{"formula": "Sc2InN3", "sg": "I4/mmm", "case": "+1.2% uniaxial strain along [001]", "xc": "PBEsol", "lattice constant a [Å]": 3.187, "lattice constant c [Å]": 13.83, "density [g/cm³]": 5.835, "mean distance to the nearest neighbour [Å]": 2.223, "shortest distance from Sc to its first shell of neighbours [Å]": 2.208, "longest distance from Sc to its first shell of neighbours [Å]": 2.329}
{"formula": "WTe2", "case": "sheet, under -0.75% of biaxial strain in its plane", "xc": "PBE", "lattice constant a [Å]": 3.532, "height between the outermost atoms [Å]": 3.667}
{"formula": "ε-HfH2", "sg": "I4/mmm, no. 139", "xc": "PBEsol", "lattice constant a [Å]": 3.463, "lattice constant c [Å]": 4.220, "density [g/cm³]": 11.84, "mean distance to the nearest neighbour [Å]": 2.028, "measured": "a = 3.461, c = 4.395 Å (diffraction), density = 11.4 g/cm³"}
{"formula": "zinc-blende GaP", "sg": "F-43m", "case": "at 1.5 GPa", "xc": "PBEsol", "lattice constant a [Å]": 5.405, "density [g/cm³]": 4.236, "mean distance to the nearest neighbour [Å]": 2.340, "shortest distance from Ga to its first shell of neighbours [Å]": 2.340, "longest distance from Ga to its first shell of neighbours [Å]": 2.340, "change in volume [%]": -1.669, "measured": "GaP (cubic, F-43m) at ambient pressure: a = 5.45 Å (298 K); GaP (zincblende, F-43m) at ambient pressure: density = 4.13 g/cm³ (300 K)"}
{"formula": "HfSnS2Se2", "sg": "Pm, no. 6", "xc": "PBE+D3(BJ)", "lattice constant a [Å]": 5.933, "lattice constant b [Å]": 3.698, "lattice constant c [Å]": 6.507, "density [g/cm³]": 6.042, "mean distance to the nearest neighbour [Å]": 2.592, "β of the conventional cell [°]": 91.39}
{"formula": "MnFe2Co2Ni7", "sg": "Pmmm, no. 47", "xc": "PBE", "lattice constant a [Å]": 3.531, "lattice constant b [Å]": 3.591, "lattice constant c [Å]": 10.59}
{"formula": "AlBP2", "sg": "R3m, no. 160", "case": "biaxial ε_∥ = -1.5%, (11-20) plane", "xc": "PBEsol", "lattice constant a [Å]": 3.471, "lattice constant c [Å]": 17.58, "density [g/cm³]": 2.678, "mean distance to the nearest neighbour [Å]": 2.054, "shortest distance from B to its first shell of neighbours [Å]": 1.947, "longest distance from B to its first shell of neighbours [Å]": 2.110}
{"formula": "cubic Ag2O", "sg": "Pn-3m, no. 224", "case": "under 12 GPa", "xc": "r2SCAN", "lattice constant a [Å]": 4.585, "density [g/cm³]": 7.986, "mean distance to the nearest neighbour [Å]": 1.985, "shortest distance from Ag to its first shell of neighbours [Å]": 1.985, "longest distance from Ag to its first shell of neighbours [Å]": 1.985, "change in volume [%]": -10.30, "measured": "Ag2O (Pn-3m) at ambient pressure: density = 7.1 g/cm³ (293 to 298 K); Ag2O (cuprite type, Pn-3m) at ambient pressure: a = 4.73 Å"}
{"formula": "Zr2Ni", "sg": "I4/mcm", "case": "at 6 GPa", "xc": "PBEsol", "lattice constant a [Å]": 6.343, "lattice constant c [Å]": 5.055, "density [g/cm³]": 7.876, "mean distance to the nearest neighbour [Å]": 2.637, "shortest distance from Ni to its first shell of neighbours [Å]": 2.528, "longest distance from Ni to its first shell of neighbours [Å]": 2.692, "measured": "Zr2Ni (I4/mcm) at ambient pressure: density = 7.234 g/cm³ (single crystal, 293 K); Zr2Ni (CuAl2 type, I4/mcm) at ambient pressure: a = 6.47, c = 5.24 Å (X-ray diffraction)"}
{"formula": "vacancy-ordered double perovskite Cs2WCl6", "sg": "Fm-3m", "xc": "r2SCAN", "lattice constant a [Å]": 10.28, "density [g/cm³]": 4.045, "mean distance to the nearest neighbour [Å]": 2.660, "measured": "a = 10.27 Å (K2PtCl6 type, X-ray powder diffraction)"}
{"formula": "φ-AgIn2", "sg": "I4/mcm", "case": "at 2 GPa", "xc": "PBEsol", "lattice constant a [Å]": 6.734, "lattice constant c [Å]": 5.606, "density [g/cm³]": 8.820, "mean distance to the nearest neighbour [Å]": 2.872, "shortest distance from In to its first shell of neighbours [Å]": 2.907, "longest distance from In to its first shell of neighbours [Å]": 3.602, "measured": "AgIn2 (CuAl2 type, I4/mcm) at ambient pressure: a = 6.883, c = 5.615 Å"}
{"formula": "GaAlN2", "sg": "P4/mmm, no. 123", "case": "biaxial ε_∥ = -1.2%, (001) plane", "xc": "PBEsol", "lattice constant a [Å]": 2.891, "lattice constant c [Å]": 4.186, "density [g/cm³]": 5.920, "mean distance to the nearest neighbour [Å]": 2.044, "shortest distance from Ga to its first shell of neighbours [Å]": 2.044, "longest distance from Ga to its first shell of neighbours [Å]": 2.093}
{"formula": "Ti2Cd", "sg": "I4/mmm, no. 139", "case": "biaxial ε_∥ = -0.8%, (001) plane", "xc": "PBEsol", "lattice constant a [Å]": 2.794, "lattice constant c [Å]": 13.42, "density [g/cm³]": 6.596, "mean distance to the nearest neighbour [Å]": 2.790, "shortest distance from Ti to its first shell of neighbours [Å]": 2.788, "longest distance from Ti to its first shell of neighbours [Å]": 3.087, "measured": "unstrained Ti2Cd (C11b, I4/mmm): a = 2.865 Å"}
{"formula": "NaNCO", "sg": "R3m", "case": "at 5 GPa", "xc": "r2SCAN", "lattice constant a [Å]": 3.344, "lattice constant c [Å]": 15.02, "density [g/cm³]": 2.226, "mean distance to the nearest neighbour [Å]": 1.477, "shortest distance from C to its first shell of neighbours [Å]": 1.180, "longest distance from C to its first shell of neighbours [Å]": 1.222, "measured": "NaNCO (F5_1 type, R3m) at ambient pressure: density = 1.937 g/cm³; NaNCO (R3m) at ambient pressure: a = 3.576, c = 15.1 Å"}
{"formula": "NaCl-type KBr", "xc": "PBEsol", "lattice constant a [Å]": 6.556, "density [g/cm³]": 2.805, "mean distance to the nearest neighbour [Å]": 3.278, "mean distance from Br to its 6 nearest neighbours [Å]": 3.278, "measured": "a = 6.6 Å (NaCl type, 298 K), density = 2.75 g/cm³ (cubic, specific gravity)"}
{"formula": "antifluorite Li2S", "xc": "PBEsol", "lattice constant a [Å]": 5.655, "density [g/cm³]": 1.687, "mean distance to the nearest neighbour [Å]": 2.449, "shortest distance from S to its first shell of neighbours [Å]": 2.449, "longest distance from S to its first shell of neighbours [Å]": 2.449, "measured": "a = 5.72 Å (anti-fluorite, 298 K), density = 1.66 g/cm³"}